Mn2GaB2 [Cmmm], (010) surface / r2SCAN meta-GGA / specific surface energy: 1.5 J/m2
tetragonal CaSrTe2 [P4/mmm, No. 123] / r2SCAN+rVV10 / average electron effective mass: 0.36 m₀
monoclinic LaNbO4 (lanthanum niobate) [P2/c, No. 13], neutral v_La defect, 24 atoms/cell / DD-RSH-CAM (remark: doubtful) / calculated widest band gap in the vicinity of the Fermi level: 3.201 eV [lab value: undoped LaNbO4 (monoclinic fergusonite, C2/c): band gap = 4.35 eV (powder, UV-vis diffuse reflectance)]
trigonal Hf3CdMg2N6 [P31m, No. 157] / DFT (PBEsol) / calculated E_g: 2.3 eV
triclinic BaHSi2B2O8F [P1, No. 1] / QSGW with the vertex / vertex-corrected QSGW band gap: 8.61 eV / smallest direct gap in vertex-corrected quasiparticle self-consistent GW: 8.61 eV
monoclinic AlRbP2S7 [C2, No. 5] / r2SCAN+rVV10 / number of 4p electrons per rubidium atom in filled states: 6.0 / occupied Rb 4p band center relative to the valence band maximum: -9.89 eV / number of 3p electrons per aluminum atom in filled states: 1.7 / number of 3p electrons per phosphorus atom in filled states: 2.8 / number of 3p electrons per sulfur atom in filled states: 4.6 / occupied S 3p band center relative to the valence band maximum: -2.29 eV
monoclinic La2NSeF [C2/m, No. 12] / r2SCAN meta-GGA / mean atomic volume: 22 A^3/atom
rhombohedral Nb4Ti2Ba7O21 [R-3m, No. 166] / r2SCAN meta-GGA / centre of the most intense infrared absorption band: 130 cm-1 / intensity of the strongest infrared line: 8393 km/mol / IR intensity summed over all modes: 45424 km/mol / highest polar LO phonon frequency: 857 cm-1